When NbCoGa2 [P4/mmm] (-3% uniaxial strain along [100]) is calculated with PBEsol+DMFT, the electronic specific heat coefficient is 10.528 mJ/(mol K²).

When Al4PtNi [P4/mmm] is calculated with PBEsol+DMFT, the electronic specific heat coefficient is 5.784 mJ/(mol K²).

When V3S2 [I4/mmm] is calculated with PBEsol+DMFT, the electronic specific heat coefficient is 9.275 mJ/(mol K²).

We ran PBEsol+DMFT on CuAgNiCo [Pmm2] and found that its electronic specific heat coefficient is 113.92 mJ/(mol K²).

We ran PBEsol+DMFT on PtNbSi [Pnma] and found that its electronic specific heat coefficient is 4.320 mJ/(mol K²).

When the (10-10) surface of In3Pd2Sc3 [P-62m] (6.4 Å slab) is calculated with PBEsol+DMFT, the electronic specific heat coefficient is 23.584 mJ/(mol K²).

When the (11-20) surface of Au2Pd [R-3m] (5.7 Å slab) is calculated with PBEsol+DMFT (remark: doubtful: the k-mesh, or the interpolation on it, may be too coarse), the electronic specific heat coefficient is 4.533 mJ/(mol K²).

We ran PBEsol+DMFT on Fe5Co [Amm2] (under uniaxial strain of +1.6% in the [100] direction) and found that its electronic specific heat coefficient is 28.980 mJ/(mol K²).

When InPd [P6/mmm] is calculated with PBEsol+DMFT, the electronic specific heat coefficient is 2.776 mJ/(mol K²).

We ran PBEsol+DMFT on LaCoSb2 [P4/nmm] and found that its electronic specific heat coefficient is 23.492 mJ/(mol K²).

When Hf2FeIr2CoGa2 [P-4m2] is calculated with PBEsol+DMFT, the electronic specific heat coefficient is 22.056 mJ/(mol K²).

We ran PBEsol+DMFT on VHf2S4Se2 [C2/m] and found that its electronic specific heat coefficient is 40.860 mJ/(mol K²).

When Ti3VS3Se5 [P3m1] (on the lattice of Mo3VS3Se5) is calculated with PBEsol+DMFT, the electronic specific heat coefficient is 15.54 mJ/(mol K²).

We ran PBEsol+DMFT on Ta3TiSi2 [Fmm2] ((001)-plane biaxial strain: +1.5%, cell clamped out of plane) and found that its electronic specific heat coefficient is 9.600 mJ/(mol K²).

When VCrSe2 [P-4m2] is calculated with PBEsol+DMFT, the electronic specific heat coefficient is 2.304 mJ/(mol K²).

When ZrTiN2 [I41/amd] is calculated with PBEsol+DMFT, the electronic specific heat coefficient is 4.728 mJ/(mol K²).

When Pt2ZrVS8 [P3m1] (external pressure of 1.5 GPa) is calculated with PBEsol+DMFT, the electronic specific heat coefficient is 44.59 mJ/(mol K²).

When InCu4Co [F-43m] ((001) in-plane biaxial strain of +1.6%) is calculated with PBEsol+DMFT (remark: doubtful: the result may have an error that comes from the set-up or the analysis), the electronic specific heat coefficient is 42.738 mJ/(mol K²).

When GaCr2 [I4/mmm] is calculated with PBEsol+DMFT, the electronic specific heat coefficient is 9.156 mJ/(mol K²).

When TiTa4N5 [P-6m2] is calculated with PBEsol+DMFT, the electronic specific heat coefficient is 7.93 mJ/(mol K²).

When the (001) surface of Al2CoRu2 [I4/mmm] (14.0 Å slab) is calculated with PBEsol+DMFT, the electronic specific heat coefficient is 54.05 mJ/(mol K²).

We ran PBEsol+DMFT on kotulskite (PdTe) and found that its electronic specific heat coefficient is 2.736 mJ/(mol K²). In the lab, it shows a Sommerfeld coefficient of 6.3 mJ/(mol K²) (below 10 K, from the heat capacity, on a polycrystal).

We ran PBEsol+DMFT on L12 SnPd3 ((111) in-plane biaxial strain of +1.5%) and found that its electronic specific heat coefficient is 1.416 mJ/(mol K²).

When NiLaAs [P63/mmc] is calculated with PBEsol+DMFT, the electronic specific heat coefficient is 3.351 mJ/(mol K²).